Calculated properties

We ran PBEsol with the coupling to phonons on LiAuSn [P6₃/mmc] and found that its Sommerfeld coefficient is 3.09 mJ/(mol K²).
When Li₃Y₂AgSi₄ [P4̄m2] is calculated with r²SCAN, the mass density is 3.88 g/cm^3, the energy above the convex hull of competing phases is 4 meV atom⁻¹, the cohesive energy E_c is 3.98 eV/atom and the Fermi-level density of states is 0.23 per eV per atom.
When HfSiC₂ [R3m] (uniaxial strain ∥ [0001]: +1%) is calculated with r²SCAN (remark: doubtful), the electron effective mass m* is 0.63 mₑ.
When LiAuCl₂ [R3̄m] is calculated with r2SCAN+rVV10, the mass density is 5.55 g/cm^3.
We ran r²SCAN on FeB [P-6m2] (remark: the magnetic order is undecided) and found that its maximum local magnetic moment is 0.15 μ_B, its μ_0M_s is 0.00 T, its absolute value of the spin polarization at E_F is 0.0 % and its energy change from FM to the most stable non-FM ordering is -0.7 meV per magnetic atom. Experiment gives FeB (Pnma) an ordered moment of 1.1 μB (for Fe, 4 K, magnetisation) and a saturation moment per atom of 0.56 μB (extrapolated to 0 K).
When γ-LiBO₂ is calculated with PW91, the mean atomic volume is 7 Å3/atom. In experiments on LiBO2 (P21/c), the volume is 9.26 Å³/atom (diffraction).
When diamond cubic Si (under 1.5 GPa) is calculated with GGA-PBEsol, the mean atomic volume is 20 Å3/atom. In experiments on Si (Fd-3m) at ambient pressure, the volume is 20.02 Å³/atom (diffraction).
We ran r2SCAN+D4 on half-Heusler HfIrSb [F4̄3m] and found that its mean atomic volume is 21 Å3/atom.
When LuBiF₆ [P312] is calculated with HSE, the calculated E_g^dir is 6.90 eV, the mass density is 5.59 g/cm^3 and the energy above the convex hull of competing phases is 50 meV atom⁻¹.
We ran GGA-PBEsol on rock-salt NaBr [Fm3̄m] (-0.5% (110) biaxial strain) (remark: without LO-TO splitting) and found that its highest Γ-point phonon frequency is 142 cm^-1. In experiments on NaBr (Fm-3m), the highest zone-centre phonon is 135 cm⁻¹ (film, far-infrared transmission).
When NiO [P6₃/mmc] is calculated with r2SCAN+U, the μ_0M_s is 0.00 T and the energy change from FM to the most stable non-FM ordering is -102 meV per magnetic atom.
When LaPdPb₂ [P4/mmm] is calculated with LDA (VWN) (remark: doubtful: it includes the strain energy of another functional's geometry), the mixing energy relative to LaPb₃ and LaPd₃ in the Pm3̄m structure is 169.5 meV atom⁻¹.